Simulation summary

Crystal & Space group & Case & Method & Remark & Computed band gap E_g [eV] & measured \\
\hline
Hg2NaAlAs2 & Ibam & - & HSEsol & - & 0.0 & - \\
Ir2Pt2B & P3m1, No. 156 & - & r2SCAN meta-GGA & - & 0.0 & - \\
NiS & Fm-3m, No. 225 & - & DFT (PBEsol) & - & 0.0 & NiS (hexagonal NiAs-type, low-temperature phase, P63/mmc): band gap = 0.15 eV (single crystal, optical reflectivity) \\
Na3AlP2 & Ibam, No. 72 & - & HSE06 hybrid DFT & - & 2.2 & - \\
Tl2HgSnS4 & I-42m & - & HSE06 hybrid DFT & - & 1.5 & - \\
MgSiN2 & P-6m2 & - & MS2 & - & 0.4 & MgSiN2 (Pna21): band gap = 5.6 eV (X-ray emission and absorption) \\
MgPtO2(OH)2 & Pm & - & HSE06+D3 & - & 3.7 & - \\
Bi3IrS6 & R3, No. 146 & - & HSE06 hybrid DFT & - & 1.4 & - \\
cubic Tl2HfCl6 & - & - & DFT (PBE) & - & 4.0 & - \\
BaHf2SnO6 & Cm, No. 8 & - & r2SCAN+rVV10 & - & 3.9 & - \\
PdAs2 & C2/c, No. 15 & - & HSE06 hybrid DFT & - & 0.8 & - \\
MgIn2Se4 & R-3m, No. 166 & - & HSE06 hybrid DFT & - & 1.3 & - \\
Al3GaP4 & P-43m, No. 215 & - & HSE06+D3(BJ) & - & 2.3 & - \\
hexagonal GaN & - & at a pressure of 12 GPa & DFT (PBE) & - & 2.3 & GaN (P63mc) at ambient pressure: band gap = 3.4 eV (bulk) \\
defect chalcopyrite ZnGa2Te4 & I-4 & - & r2SCAN meta-GGA & - & 1.3 & band gap = 1.35 eV (defect chalcopyrite, 298 K, structure uncertain) \\
Ca2LaH7 & P3m1, No. 156 & - & r2SCAN meta-GGA & - & 0.8 & - \\
CuScW2O8 & C2/m & - & HSE06 hybrid DFT & - & 4.0 & - \\
Cd5S2Se2Te (100) surface & I-4m2, No. 119 & 6.5 Å slab & HSEsol & - & 2.0 & - \\
SiH & P-3m1, No. 164 & - & PBE0@PBE & doubtful: differences from other cells or methods may come from unequal k-meshes, smearings or other settings & 3.4 & - \\
CsCu2I2Br & Cmcm, No. 63 & - & r2SCAN meta-GGA & - & 2.1 & - \\
Na3CuI4 & R-3m & at 1.5 GPa & HSEsol & - & 3.4 & - \\
sulvanite-type Cu3TaSe4 & - & - & HSE06 hybrid DFT & - & 2.4 & band gap = 2.35 eV (sulvanite) \\
K3BiF6 & Fm-3m & - & HSE06 hybrid DFT & - & 5.8 & - \\
Ca(SCN)2 & C2/c & - & HSE06 hybrid DFT & - & 4.6 & - \\